When Mn5O8 (C2/m) is measured, the density is 4.85 g/cm³ (monoclinic, 293 K).
Q: What does r²SCAN+U give for monoclinic Mn$_5$O$_8$ [C2/m, monoclinic]?
A: The theoretical density is 4.89 g cm⁻³ and the decomposition energy (negative if stable) is -6 meV per atom.

Q: What does PBEsol+DMFT on the frontier bands at 600 K, paramagnetic give for SrMnHf2O6 [Pmc21] (kelvin: 600)?
A: The E$_g$ from paramagnetic frontier-band DMFT is 5.2 eV, the paramagnetic-state persistent on-site moment (one Cartesian component) from dynamical mean-field theory on the frontier bands is 5 Bohr magnetons and the instantaneous m$_{loc}$ along one axis (DMFT, frontier bands) is 5 Bohr magnetons.

Q: What does GFN1-xTB (tight binding) give for monoclinic GeSi$_2$N$_4$ [Cc, monoclinic] ((001) in-plane biaxial strain of -1%) (remark: doubtful)?
A: The directionally averaged hole effective mass (harmonic mean) is 2.682 mₑ.

Q: What does PBEsol give for NaSrSb [P-62m] (remark: doubtful)?
A: The relative permittivity ε$_r$ (electronic contribution, averaged over directions) is 9.776, the lattice thermal conductivity (κ$_{xx}$ + κ$_{yy}$ + κ$_{zz}$)/3 at 300 K is 2.314 W m-1 K-1, the phonon thermal conductivity perpendicular to the c-axis at 300 K is 2.091 W m-1 K-1, the lattice contribution to the c-axis thermal conductivity at 300 K is 2.760 W m-1 K-1, the lattice thermal conductivity (κ$_{xx}$ + κ$_{yy}$ + κ$_{zz}$)/3 at 300 K with one isotope per element is 2.323 W m-1 K-1 and the direction-averaged n(0) is 3.127.

Q: What does SCAN give for tetragonal SnSi$_5$ [I$\bar{4}$m2, tetragonal]?
A: The formation energy from the elements is 0.1 eV/atom.

Task: estimate the r²SCAN+rVV10 result for rhombohedral Pt$_3$Tl$_2$S$_4$ [R$\bar{3}$m, rhombohedral].
Answer: formation energy from the elements -0.4 eV/atom

Task: estimate the r2SCAN result for monoclinic BeCN$_2$ [Pc, monoclinic].
Answer: theoretical density 2.19 g cm⁻³, decomposition energy (negative if stable) -77 meV per atom and cohesive energy 5.84 eV/atom

Q: What does PBEsol give for monoclinic Al$_2$GaNSb$_2$ [Cm, monoclinic]?
A: The mean distance d$_{avg}$ of the 4 nearest atoms from the N site is 2.001 Å.

Q: What does PBE give for tetragonal RuPuY$_2$ [P4/mmm, tetragonal]?
A: The theoretical density is 8.45 g cm⁻³, the decomposition energy (negative if stable) is 115 meV per atom, the cohesive energy is 4.75 eV/atom and the D(E$_F$) is 1.25 per eV per atom.

Q: What does PBEsol give for antifluorite Na$_2$Se ((001) in-plane biaxial strain of +1%)?
A: The G$_H$ is 14.97 GPa, the VRH Young's modulus is 37.11 GPa, the energy difference ΔE with respect to the unstrained lattice is 0.806 meV per atom, the average of the two in-plane principal stresses (tension taken as positive) is 0.503 GPa and the ν$_H$ is 0.239.

Q: What does r²SCAN+U give for monoclinic ThCrI$_4$Br$_2$ [C2/c, monoclinic]?
A: The formation energy from the elements is -1.3 eV/atom.

Q: What does r2SCAN give for monoclinic ReCa$_2$NaH$_6$ [P2$_1$/c, monoclinic]?
A: The magnetic moment is 0.0 μB/atom.

Task: estimate the PBEsol result for Heusler GaNbRu$_2$.
Answer: theoretical density 10.54 g cm⁻³ and D(E$_F$) 0.072 per eV per atom

Task: estimate the r2SCAN result for orthorhombic V$_2$InCdO$_6$ [Pmn2$_1$, orthorhombic].
Answer: mean atomic volume 11 Å³ per atom

Q: What does PBE give for cubic Cr$_2$NdBaO$_6$ [Fm$\bar{3}$m, cubic]?
A: The bulk elastic modulus is 180 GPa.

Q: What does GFN1-xTB (tight binding) give for beta-Sn [I4$_1$/amd, tetragonal] ((001) in-plane biaxial strain of -0.8%)?
A: The wavenumber of the lowest-lying optical phonon at the Brillouin zone centre (negative if imaginary) is -54.36 1/cm.

Q: What does r2SCAN give for hexagonal Cu$_3$Ta$_4$ [P6/mmm, hexagonal] (NSP calculation)?
A: The theoretical density is 14.33 g cm⁻³, the cohesive energy is 6.20 eV/atom and the D(E$_F$) is 0.68 per eV per atom.

Task: estimate the PBE result for α-AlLiO$_2$ (at 3 gigapascals).
Answer: theoretical smallest direct gap 6.482 eV

Task: estimate the r²SCAN+rVV10 result for YTe5 [Cmcm].
Answer: theoretical electronic band gap 0.0 eV

Measurements on InTe (Fm-3m) at ambient pressure find a volume of 29.22 Å³/atom (diffraction).
Q: What does PET-OMat-S (machine-learned potential) give for cubic InTe [Fm$\bar{3}$m, cubic] (at 4 gigapascals)?
A: The mean atomic volume is 29 Å³ per atom.

Q: What does r2SCAN give for tetragonal Zn$_2$Au$_2$Sr [I4/mmm, tetragonal]?
A: The theoretical density is 9.52 g cm⁻³, the cohesive energy is 2.86 eV/atom and the D(E$_F$) is 0.415 per eV per atom.

Task: estimate the r2SCAN result for tetragonal FeCu$_2$K$_3$O$_4$ [P4$_2$/n, tetragonal].
Answer: theoretical direct gap E$_g$^dir 2.20 eV

Q: What does HSE06 give for orthorhombic TlCsOF$_2$ [Cmcm, orthorhombic]?
A: The mean atomic volume is 23 Å³ per atom.

Q: What does r²SCAN, from the optical spectrum give for tetragonal Pb$_2$HgCa [P4/mmm, tetragonal]?
A: The plasma frequency ω$_p$ of the free electrons is 6.69 eV.

Q: What does r2SCAN give for cubic PtCoMnGe [F$\bar{4}$3m, cubic]?
A: The mean atomic volume is 14 Å³ per atom.

Task: estimate the r²SCAN+D3(BJ) result for monoclinic Sn$_3$SiGe$_2$O$_{12}$ [P2, monoclinic] (remark: doubtful: it includes the strain energy of another functional's geometry).
Answer: formation energy from the elements -1.8 eV/atom

Task: estimate the PBE result for RhCuAl2 [P4/mmm].
Answer: wavenumber of the lowest-lying optical phonon at the Brillouin zone centre (negative if imaginary) 124.9 1/cm

Q: What does the Bethe-Salpeter equation (on r²SCAN's bands, from HSE06's gap) give for Li2TaSbO6 [R3] (gap: HSE06)?
A: The first bright exciton energy (based on the HSE06 gap) is 4.83 eV.

Q: What does PBE give for hexagonal ZrTe [P$\bar{6}$m2, hexagonal] (-2.4% uniaxial deformation along [0001])?
A: The N(E) within ~0.2 eV of E$_F$ is 0.176 states/eV per atom, the average electron speed at the Fermi level is 2.829 10⁵ m/s, the energy difference ΔE with respect to the unstrained lattice is 5.598 meV per atom and the tension-positive uniaxial stress is -2.980 GPa.

Q: What does r2SCAN give for Eu3Pd4As4 [Pmmm]?
A: The theoretical electronic band gap is 0.0 eV.

Task: estimate the HSE06 result for cubic BaCl$_2$ [Fm$\bar{3}$m, cubic] (using the SrCl$_2$ cell parameters).
Answer: theoretical smallest direct gap 7.380 eV

Task: estimate the r²SCAN+rVV10 result for La2Cu2I [P-6m2].
Answer: magnetic moment 0.0 μB/atom